Computed values

At the r2SCAN+U level, Mo2NiO6 [#136] shows a computed Eg^dir of 1.39 eV.
At the r²SCAN level, LiO3Br [#160] shows a crystal density of 2.774 g/cm3, a mean nearest-neighbour distance of 1.719 Å, a lattice parameter a of 5.584 Å, a lattice parameter c of 8.970 Å and a mean distance d_avg of the 9 nearest atoms from the Li site of 2.850 Å. Experimentally, LiO3Br (phase not stated) has a density of 3.76 g/cm³ (298 K, X-ray).
At the PBEsol, harmonic level, PtLa2BaO5 [#127] (element: Ba) shows a lowest Γ-point optical phonon frequency (PBEsol, negative if imaginary) of 73 cm-1, a highest Γ-point phonon frequency without LO-TO splitting (PBEsol) of 693 cm-1, a lowest phonon frequency at cell-doubling q-points (PBEsol, negative if imaginary) of 50 cm-1, a GGA-PBEsol frequency of the leading phonon instability (negative, 0 if absent) of 0 cm-1, a maximum phonon frequency (PBEsol) of 694 cm-1 and an average phonon wavenumber in GGA-PBEsol of 256 cm-1.
According to the Bethe-Salpeter equation (on r2SCAN's bands, from G0W0's gap), TiAs2O7 [#5] (gap: G0W0) has a computed excitation energy of the lowest bright exciton (using the G0W0 quasiparticle gap) of 4.33 eV.
At the GGA-PBEsol level, Co2CuLiO4 [#12] shows a computed bandgap energy of 0.57 eV.
According to r2SCAN+rVV10, CrThN2H [P42/mnm] has a max. atomic moment of 2.11 μB, a Js of 0.00 T, an unsigned degree of spin polarisation at EF of 0.0 % and an energy change from FM to the most stable non-FM ordering of -108 meV per magnetic atom.
According to MACE-MPA-0+D3(BJ) (machine-learned potential), NaCl-type CdS has an energy relative to wurtzite of 49.35 meV per atom.
According to PET-OMAD-S (machine-learned potential), InGaP2 [#115] has an average volume per atom of 22.7 Å³/atom.
According to GGA-PBEsol, NaCl-type SrO (+1.5% biaxial strain in the (001) plane) has a mh* (harmonic average over directions) of 0.836 m0, a ΔE vs. the undeformed cell of 4.452 meV per atom and an avg. in-plane stress (+ = tension) of 2.796 GPa.
According to rev-vdW-DF2, GaTi [#221] has a density of states within about 0.2 eV of the Fermi energy of 1.369 states/eV per atom and a ⟨vF⟩ of 2.590 10⁵ m/s.
According to GGA-PBEsol, zinc-blende AlP [F-43m] has an isotropic average of the lattice thermal conductivity tensor at 300 K of 83.84 W/m·K and an isotropic average of the lattice thermal conductivity tensor at 300 K in the absence of isotopic disorder of 83.84 W/m·K. In the lab, it shows a thermal conductivity of 90 W/(m K) (zincblende, 298 K).
According to HSE, K2CdSiS4 [Pmmn] has a computed Eg^dir of 3.75 eV and a crystal density of 2.35 g/cm3.
At the GGA-PBEsol level, HfTaC2 [P4/nmm] (2 + 2 superlattice) shows a bulk modulus B of 295 GPa.
At the r²SCAN level, AlB2N2P [#119] (-3.6% uniaxial strain along [100], other dimensions held) shows a mh* (harmonic average over directions) of 0.328 m0.
At the r2SCAN+rVV10 level, AuTlTe [#194] shows an E_f of -0.19 eV/atom.
According to r²SCAN, hexagonal La2O3 [P-3m1] (remark: without LO-TO splitting) has an ω_max(Γ) of 441 cm-1. Measurements on it find a highest zone-centre phonon of 408 cm⁻¹ (single crystal, Raman spectroscopy).
According to r²SCAN, NaH [#221] has a net spin moment of 0.00 μ_B/atom.
According to GGA-PBEsol, Al2AgTi [#187] has a lowest zone-centre optic mode frequency (negative when imaginary) of 93.26 cm-1, a phonon-limited in-plane resistivity ρab at 300 K of 17.54 μΩ·cm, a phonon contribution to the c-axis resistivity at 300 K of 66.76 μΩ·cm and a mean free path le of conduction electrons at 300 K of 8.305 nm.
According to GGA-PBEsol, B1 NaF has a Hill shear modulus of 32.03 GPa, a VRH-averaged elastic modulus E of 79.09 GPa, a c11 of 105.1 GPa, a c12 of 21.97 GPa and a c44 of 26.88 GPa. Experiment gives it a shear modulus of 31 GPa (polycrystal, 298 K), a Young's modulus of 77 GPa (polycrystal, 298 K), a C11 of 97 GPa, a C12 of 24.2 GPa (single crystal) and a C44 of 28.1 GPa (rocksalt).
According to r²SCAN, AlCo4FeMnSi [#123] has an average volume per atom of 11.1 Å³/atom.
At the r²SCAN level, SrC4O4 [#140] shows a static dielectric constant of 7.2.
According to r²SCAN, δ-NbH2 has an electrical resistivity due to phonon scattering at 300 K in the direction of highest conductivity, calculated with r²SCAN of 13.47 μΩ·cm, a r2SCAN electrical resistivity anisotropy ratio (max/min) of 1, a phonon-limited electrical resistivity at 77 K from the Ziman formula of 1.73 μΩ·cm, a r2SCAN phonon-limited TCR at 300 K of 0.394 % per K, an electron transport lifetime τtr at 300 K (Drude model, r2SCAN) of 9.9 fs and a Drude plasma frequency calculated with r2SCAN of 6.06 eV.
At the PET-OMAD-S (machine-learned potential) level, Mo3VN4 [#187] shows a Hill shear modulus of 159.1 GPa, a VRH-averaged elastic modulus E of 411.4 GPa, a c11 of 528.1 GPa, a c12 of 189.3 GPa, a c13 of 232.2 GPa and a c33 of 639.6 GPa.
According to r²SCAN, KICl2 [R-3m] has an E_f of -1.23 eV/atom.
At the PET-OMAD-S (machine-learned potential) level, ZnSiN2 [#160] (remark: without LO-TO splitting) shows an ω_max(Γ) of 1007 cm-1.
At the GGA-PBE level, TmTa3O6 [P-62m] (remark: 4f moments left out) shows a net spin moment of 0.00 μ_B/atom.
At the r²SCAN level, SiAsCl [#31] shows an electronic dielectric constant of 6.00.
According to GGA-PBE, MgK2I4 [#139] has a computed bandgap energy of 2.49 eV.
At the r²SCAN level, TaN2 [#140] shows a crystal density of 12.81 g/cm3, a signed distance to the hull of all other phases (positive above) of 619 meV per atom, a cohesive energy per atom of 6.36 eV/atom and an electronic density of states at the Fermi level N(EF) of 0.21 per eV per atom.
According to r²SCAN, ZrHfO4 [#7] (+1% biaxial strain in the (010) plane) has a static dielectric constant of 19.3. When Hf0.5Zr0.5O2 (alloy, Pca21) is measured, the static permittivity is 33.66 (at 100 kHz, 12 nm ALD ferroelectric film between TiN electrodes, annealed at 500 °C, from butterfly-shaped voltage sweep, capacitance-voltage).
According to r²SCAN, cubic ReO3 [#221] (+2.4% biaxial strain in the (001) plane) has an average volume per atom of 13.7 Å³/atom. As measured, unstrained ReO3 (Pm-3m) has a volume of 13.02 Å³/atom (diffraction).
According to PBE with spin-orbit coupling, BiSrK [#194] has a GGA-PBE inversion energy Δ_inv (negative for inverted band order) of -0.34 eV.